Computed values

rhombohedral Ga$_4$Al$_3$P$_4$As$_3$ (R3m, No. 160) by HSE -> calculated band gap 2.0 eV
monoclinic AgZnPdF$_6$ (C2/c, No. 15) by r²SCAN -> calculated band gap 0.5 eV
monoclinic Y(SH)S (P2$_1$/m, No. 11) by r²SCAN -> calculated band gap 2.4 eV
trigonal Cd$_3$Ga$_3$Si$_2$SbO$_{14}$ (P321, No. 150) by r2SCAN0 -> calculated band gap 4.9 eV
monoclinic Eu$_2$Pd$_2$Ag (C2/c, No. 15) by HSE -> calculated band gap 0.0 eV
NbMoAl6 (P4/mmm), -4.5% uniaxial strain along [001], other dimensions held by HSE -> calculated band gap 0.0 eV
monoclinic AsSe$_2$ (P2$_1$, No. 4) by r2SCAN+rVV10 -> calculated band gap 0.9 eV
monoclinic rubidium hexacyanocobaltate(III) (P2$_1$/c, No. 14) by HSE -> calculated band gap 6.9 eV
monoclinic Ni$_5$As (110) surface (C2/m, No. 12), 12.2 Å film by HSE -> calculated band gap 0.0 eV
Bi2O3 (P-3m1) by r²SCAN -> calculated band gap 1.5 eV; vs experiment: Bi2O3 (α): band gap 2.85 eV (indirect)
orthorhombic Li$_2$VI$_4$ (Cmmm, No. 65) by HSE -> calculated band gap 3.8 eV
trigonal Sn$_2$SiC (P3m1, No. 156), +2% uniaxial strain along [0001] by rSCAN -> calculated band gap 0.0 eV
rhombohedral cesium hexafluoroosmate(V) (R-3m, No. 166), +0.5% uniaxial strain along [1-100] by rVV10 -> calculated band gap 1.4 eV
trigonal SrRu$_2$O$_6$ (P-31m, No. 162) by HSE -> calculated band gap 2.4 eV; vs experiment: band gap 0.4 eV (single crystal, 10 K, Ru L3 RIXS)
skutterudite CeRu4P12 by HSEsol -> calculated band gap 0.4 eV; vs experiment: band gap 0.09 eV (filled skutterudite, resistivity)
trigonal ScInW$_2$O$_8$ (P-3m1, No. 164), at 4 GPa by r²SCAN -> calculated band gap 2.8 eV